Calculated properties

Q: What does PBEsol give for MgBe2P2 in P-3m1, No. 164?
A: The calculated min. direct gap is 2.682 eV.

Q: What does optB88-vdW give for cubic BAs ((111) in-plane biaxial strain of +1.6%)?
A: The calculated min. direct gap is 3.155 eV.
Measurements on unstrained BAs (zinc blende, F-43m) find a smallest direct gap of 4.12 eV (300 K, spectroscopic ellipsometry).

Task: estimate the GW (G0W0@PBE) result for Cd2SSe in P-4m2, No. 115.
Answer: calculated min. direct gap 1.569 eV

Task: estimate the PBE0 result for CdHgS2 in P3m1, No. 156 (2 GPa).
Answer: calculated min. direct gap 1.996 eV

Q: What does PBE0 give for CdZnTe2 in P-4m2, No. 115?
A: The calculated min. direct gap is 2.508 eV.

Task: estimate the HSE06@PBE result for BGaP2 in P-4m2, No. 115.
Answer: calculated min. direct gap 1.450 eV

Task: estimate the PBEsol result for HgMgSeTe in Pmm2, No. 25.
Answer: calculated min. direct gap 0.417 eV

Task: estimate the HSE06@PBE result for rhombohedral NaN3.
Answer: calculated min. direct gap 5.768 eV

Task: estimate the MS2 result for NaCl-type CaSe (1 GPa).
Answer: calculated min. direct gap 3.429 eV
Experiment gives CaSe (NaCl type, Fm-3m) at ambient pressure a smallest direct gap of 4.9 eV (single crystal, 2 K, direct gap at X point).

Q: What does GW (G0W0@PBE) give for rock-salt NaBr?
A: The calculated min. direct gap is 6.579 eV.
As measured, it has a band gap of 7.5 eV (NaCl structure, approximate value).

Task: estimate the GW (G0W0@PBE) result for ZnO in F-43m, No. 216 ((001) in-plane biaxial strain of +0.75%).
Answer: calculated min. direct gap 1.751 eV
Experiment gives unstrained ZnO (zinc blende, F-43m) a band gap of 3.27 eV.

Q: What does LDA give for wurtzite BeO (10 GPa)?
A: The calculated min. direct gap is 8.488 eV.
Measurements on BeO (P63mc) at ambient pressure find a band gap of 10.59 eV (ground-state structure, not zinc-blende; at Γ).

Q: What does RPBE+D3 give for a two-dimensional (2D) nanosheet of Sb3GaSe4Te2 (in-plane strain: +3%, biaxial)?
A: The calculated min. direct gap is 0.490 eV.

Q: What does PBEsol give for a (110)-oriented CsTlClI surface in P4mm, No. 99 (10.5 Å thick layer)?
A: The calculated min. direct gap is 2.955 eV.

Q: What does HSE03 give for ScAlN2 in P4/mmm, No. 123?
A: The calculated min. direct gap is 1.602 eV.

Task: estimate the HSE06@PBE result for KYS2 in R-3m, No. 166 (6 GPa).
Answer: calculated min. direct gap 3.834 eV